Simulation summary

Crystal	System	experiment	Theory	Result
GaAs with an AlAs content of 40% and beryllium doping of 10^19 cm⁻³, for a growth temperature of 900 °C and an anion share of 0.7	-	-	HSE (33% exact exchange) defect energies in mass action	log10 of the hole concentration in cm⁻³ 19.00; chemical potential excess over saturation -0.316 eV
anatase (TiO2)	(110) biaxial strain, ε = +4.5%	unstrained TiO2 (I41/amd): volume 11.37 Å³/atom (298 K, diffraction)	PET-MAD-S 1.6 (machine-learned potential)	average volume per atom 11.8 A^3/atom